Calculated properties

CoSb₃ skutterudite; PBE0; isotropic shear modulus 70.7 GPa; isotropic Young's modulus 170 GPa; isotropic Poisson's ratio 0.201; elastic constant C11 211 GPa; elastic constant C12 36.6 GPa; elastic constant C13 36.6 GPa [experimental value: shear modulus 61 GPa (skutterudite, 298 K, 99% dense), Young's modulus 148 GPa (skutterudite, 298 K, 99% dense), Poisson's ratio 0.23 (skutterudite, 298 K, 99% dense)]
Ga₅Al₃As₄Sb₄ in #8; DFT-r2SCAN; lattice constant a 27.38 Å; lattice constant b 4.182 Å; lattice constant c 7.247 Å
Tl₄ThTe₄ in #12; r2SCAN+rVV10; mean on site force constant (Tl) 27 N/m; mean on site force constant (Th) 127 N/m; mean on site force constant (Te) 66 N/m
Rb₃CuCl₅ in #72; r2SCAN+rVV10; bulk over shear modulus 1.77; longitudinal sound speed 3.06 km/s; transverse sound speed 1.73 km/s; mean sound speed 1.93 km/s; Debye temperature 186 K; minimum lattice thermal conductivity 0.38 W/(m K)
Hf3Ir5B2 in P4/mbm; DFT-r2SCAN; wavelength (dip in reflectance) 540 nm; reflectance (dip in reflectance) 45 %
tetragonal BaTiO₃ in #99, Ta at the Ba position; DD-RSH-CAM (remark: By its imaginary polar vibration the perfect crystal would distort at 0 K, and these numbers are for the undistorted form); zero phonon line (hole capture at charge +2) 3.29 eV; mean phonon energy (hole capture at charge +2) 87 meV; emission width at 300 K (hole capture at charge +2) 0.78 eV
La12Ni6Ga in Im-3; DFT-r2SCAN; energy of formation -0.27 eV per atom
Pd₁₀Au₂SbAs in #139; DFT-PBEsol; calculated band gap 0.00 eV
Hf₄GaSi in #124; DFT-r2SCAN; field gradient Vzz (Hf) -7.76 ×10²¹ V/m²; field gradient's asymmetry (Hf) 0.87; quadrupole coupling size (Hf) 632 MHz; highest NQR line (Hf) 124 MHz; field gradient Vzz (Ga) 7.10 ×10²¹ V/m²; field gradient's asymmetry (Ga) 0.00
Ge3Si7 in R3m, +1.5% biaxial strain in the (0001) plane, other dimensions held; MACE-MPA-0 (machine-learned potential) (remark: without LO-TO splitting); top optical phonon 403 cm⁻¹ [experimental value: Ge3Si7 (alloy, Fd-3m): highest zone-centre phonon 499 cm⁻¹ (film, Raman)]
ScCoB₄ in #55, neutral missing Sc atom, Sc-rich limit; DFT-r2SCAN; unrelaxed formation energy 4.87 eV; change of net moment 0.0 μB
Au₄Zn₄Sn in #87; DFT-HSE06; calculated band gap 0.00 eV